LDA run on NaTaOCl4 [C2] finished: theoretical E_gap = 2.57 eV
r²SCAN run on Ba4MnGa2S6F4 [Cmce] finished: theoretical E_gap = 2.67 eV
HSE06 run on Hg3Al2Se6 [R3] finished: theoretical E_gap = 1.44 eV
HSE06 run on Ca2ZnFeSi4O12 [C2] finished: theoretical E_gap = 3.54 eV
HSE06 run on WN2 [P-6m2] finished: theoretical E_gap = 1.68 eV
HSE06 run on Cs3KS4 [Immm] finished: theoretical E_gap = 2.43 eV
HSEsol run on Mg5Ta4 [I4/mmm] finished: theoretical E_gap = 0.00 eV
v2-sregTM run on WZn7 [I4/mmm], using the WNi7 cell parameters finished: theoretical E_gap = 0.00 eV
HSE06 run on C4H8CuN4O8 [C2/c] finished: theoretical E_gap = 4.09 eV
HSE06 run on GeO2 [I-42d] finished: theoretical E_gap = 5.78 eV; vs lab value: GeO2 (amorphous): optical gap = 5.63 eV
HSE06 run on CaMgS2 [Cmcm] finished: theoretical E_gap = 4.00 eV
r²SCAN run on GaSb [P42/mnm] finished: theoretical E_gap = 0.41 eV; vs lab value: GaSb (zinc blende, F-43m): band gap = 0.81 eV (0 K, low-temperature photoluminescence)